Compound	Symmetry	Case	Method	Remark	Result	experiment
ScV2MoC3H	R3m, #160	spin-orbit: if heavy	r²SCAN with the coupling to phonons	-	Sommerfeld coefficient γ in r2SCAN, with any correction for spin-orbit coupling 18.24 mJ/(mol K²)	-
MnO2	P42/m, #84	temp. 300 K	r²SCAN+U	-	cubic forces at classical thermal displacements percent of harmonic 13; four phonon percent of heat carrying phonons scattering 3; tunnelling percent of conductivity 0.00	-
Ir2AuZn4	Cmmm, #65	-	r2SCAN	-	width of hyperbolic range 0.00 eV; mean interband ε2 from 800 to 2500 nm 31	-
perovskite LaRhO3	-	-	r2SCAN	-	strongest Raman line 373 cm-1; strongest Raman line percent of area 20; strongest Raman line efficiency 1800 ×10⁻⁹ per cm per sr; total Raman efficiency 9000 ×10⁻⁹ per cm per sr; mean electronic permittivity 9.74	-
Gd4TiO4Se4	C2/m, #12	-	r2SCAN	has imaginary modes; without LO-TO splitting	highest zone-center phonon frequency 618 cm-1	-
Tl3Cr2PuSe6	C2/m	-	r²SCAN+rVV10	-	plasma frequency 0.68 eV; rms Fermi velocity 2.62 ×10⁵ m/s; resistivity times mean free path 294 ×10⁻¹⁶ Ω m²; lowest plasma frequency 0.60 eV; highest plasma frequency 0.76 eV; resistivity times mean free path along best axis 263 ×10⁻¹⁶ Ω m²	-
Zn2In2S5	R3m, #160	cell and ions relaxed in r2SCAN+rVV10	HSE06 with spin-orbit coupling	-	computed band gap 0.84 eV	band gap 2.62 eV (IIIa, 300 K, direct, E perpendicular to c, reflection)
Fr2TlRhF6	Fm-3m, #225	Pb at the Tl position, 1 out of 4	M06-2X	-	net spin moment of the cell 1 μB; largest spin moment on one atom 0.292 μB	-
skutterudite RhSb3	-	-	HSE06	-	volume 24.8 Å³/atom	volume 24.59 Å³/atom (diffraction)
Hf3V2Ge3	P63/mcm	-	r2SCAN	-	states at Fermi level with spin-orbit coupling 0.38 per eV per atom	-
Si6O11S2	C2, #5	-	HSE06	-	computed least direct gap 3.29 eV	-
Co3Al	P-6m2, #187	(11-20) slab, 3.8 Å thick film	PBEsol+SOC	-	density of states within about 0.2 eV of the Fermi level 1.404 states/eV per atom; largest spin moment on one atom 1.882 μB; largest orbital moment on one atom, in size 0.100 μB	-